Calculated properties

When RbAsSe2 (C2/c, #15) is calculated with r²SCAN+rVV10, the cell volume per atom is 32.9 Å^3/atom. Measurements on RbAsSe2 (C2/c) find a volume of 32.94 Å³/atom (diffraction).

We ran PET-OMAD-S (machine-learned potential) on the yttrium scandium carbide Y3Sc3C2 (C2, #5) and found that its Voigt–Reuss–Hill shear modulus is 34.70 GPa, its isotropic Young's modulus in the Voigt–Reuss–Hill (VRH) scheme is 87.14 GPa, its maximum phonon frequency at Γ (simulation cell) is 501.1 cm⁻¹, its mixing enthalpy with respect to Immm Y3C and Immm Sc3C is 32.12 meV atom⁻¹, its νH is 0.256 and its longitudinal acoustic velocity (polycrystalline average) is 5.084 km s⁻¹.

When the (110) surface of intermetallic Ca2La3Ir2 (C2/m, #12) (7.5-Å-thick slab) is calculated with r2SCAN meta-GGA, the density of states N(E) averaged over approximately EF ± 0.2 eV is 0.970 states/eV per atom.

When the indium protactinium sulfide In2Pa2S5 (Cmce, #64) is calculated with HSE06 hybrid DFT, the calculated minimum direct band gap is 0.88 eV.

We ran r2SCAN meta-GGA on intermetallic Ir3CuGa4 (I4/mmm, #139) and found that its bare conduction-electron plasma energy Ep is 4.09 eV, its smallest eigenvalue of the unscreened plasma frequency tensor is 3.18 eV, its energy of the lowest plasmon mode is 19.55 eV, its negative of the ratio of the real to the imaginary part of the permittivity at 633 nm is 0.25, its solar absorptance at zero transmittance is 43 % and its daylight transmission at 10 nm thickness is 25 %.

When electrons in Ca(N3)2 (Fddd) is calculated with HSE06+SOC, the maximum power factor per unit relaxation time (PF/τ) at 300 K is 6.4 ×10¹⁰ W/(m K² s), the maximum power factor per unit relaxation time (PF/τ) at 600 K is 18 ×10¹⁰ W/(m K² s) and the maximum power factor per unit relaxation time (PF/τ) at 900 K is 28 ×10¹⁰ W/(m K² s).

We ran r2SCAN meta-GGA on Ni2SiP (P2_1/c, #14) and found that its mean Ni Bader volume is 10.9 Å3, its mean Si Bader volume is 12.4 Å3 and its mean P Bader volume is 14.2 Å3.

When the (001) surface of monazite-type YPO4 (outermost layer O, subsurface 2 O, from the bulk band edges) is calculated with r2SCAN meta-GGA, the surface ionisation energy is 8.20 eV.

We ran DFT (PBEsol) on a (001)-oriented film of intermetallic WMoIrAg (with a thickness of about 10 Å, orientation given in the ordered crystal's own axes) and found that its density of states N(E) averaged over approximately EF ± 0.2 eV is 1.016 states/eV per atom.

We ran r2SCAN meta-GGA on intermetallic Sc4NiRh2Ga (R-3m, #166) and found that its Drude plasma frequency is 4.88 eV, its root-mean-square Fermi velocity is 5.40 ×10⁵ m/s, its ρ0 × λ is 11.8 ×10⁻¹⁶ Ω m², its minimum plasma frequency is 4.69 eV, its ωp,max is 4.97 eV and its resistivity scaling figure of merit ρλ for the best axis is 11.4 ×10⁻¹⁶ Ω m².

We ran r2SCAN meta-GGA on intermetallic Sc8MgAg2 (C2/m, #12) and found that its ΔHf is -0.05 eV per atom.

When GeO2 (P21/c) is calculated with HSE06 hybrid DFT, the total magnetic moment per atom is 0.00 μB/atom.

When intermetallic CaYAu2In4 (Amm2, #38) is calculated with r2SCAN meta-GGA, the density of states at the Fermi energy is 0.24 per eV per atom.

We ran r2SCAN meta-GGA on Mg4RhZn3 (P4/mmm) and found that its ε″ (interband, 0.5 eV) is 82, its ε″ (interband, 0.75 eV) is 67, its ε″ (interband, 1 eV) is 53, its ε″ (interband, 1.25 eV) is 46, its ε″ (interband, 1.5 eV) is 34 and its ε″ (interband, 2 eV) is 13.

When AsSbSeTe2 (R3m) is calculated with optB88-vdW (remark: doubtful: it includes the strain energy of another functional's geometry), the ΔHf is -0.08 eV per atom.

When intermetallic CoPt7 (Fm-3m, #225) (-2% biaxial strain parallel to (001)) is calculated with DFT (PBEsol) (remark: doubtful), the MAE (positive for easy axis) is 0.034 meV atom⁻¹ and the MAE per unit volume (positive for easy-axis anisotropy) is 0.385 MJ/m³.

We ran r²SCAN+rVV10 with HSE06 band edges on ferroelectric orthorhombic ZrO2 (100) grown on GeS (001) and found that its valence-band offset (ZrO2 minus GeS) is -2.94 eV and its conduction-band offset (ZrO2 minus GeS) is 0.87 eV.

When Cs3BP2 (C2/c, #15) is calculated with r²SCAN+rVV10, the number of 5p electrons per cesium atom in filled states is 5.9, the occupied Cs 5p band center relative to the valence band maximum is -9.03 eV, the number of 2p electrons per boron atom in filled states is 2.6, the number of 3p electrons per phosphorus atom in filled states is 4.2 and the occupied P 3p band center relative to the valence band maximum is -1.35 eV.

When NbAu3Zn2 (P4/mmm) is calculated with r2SCAN meta-GGA, the wavelength of the dip in R(λ) is 510 nm and the reflectivity at the dip wavelength is 51 %.

We ran r²SCAN with HSE06 band edges on a F_O center in PdSO4 (C2/c, #15) (at (0.01, 0.22, 0.09), Wyckoff 8f, defect E_form minimized over allowed chemical potentials) (remark: further charges may be stable) and found that its E_form (EF at midgap) is 1.63 eV.

When Ba2CaWO6 (112) grown on ZnTe (110) is calculated with r²SCAN+rVV10 with HSE06 band edges, the valence-band offset (Ba2CaWO6 minus ZnTe) is -2.57 eV and the conduction-band offset (Ba2CaWO6 minus ZnTe) is -0.36 eV.

We ran r2SCAN meta-GGA on intermetallic Ni2FeGa (P4/mmm, #123) and found that its ρ × λ (worst axis) is 12.5 ×10⁻¹⁶ Ω m² and its transport spin polarization is 63 %.

We ran r²SCAN shifted to the HSE06 gap on Cu2(CH4N2S)(CN)2 (P2_1, #4) and found that its long-wavelength refractive index is 1.93, its high-frequency dielectric constant ε∞ is 3.72, its real part of the complex refractive index at 589 nm is 2.00, its birefringence in the long-wavelength limit is 0.276, its Δn at 589 nm is 0.310 and its reciprocal dispersive power is 18.

We ran r2SCAN meta-GGA on Ca/InAlAs2 (110) and found that its energy per unit interface area is -2.48 J/m^2.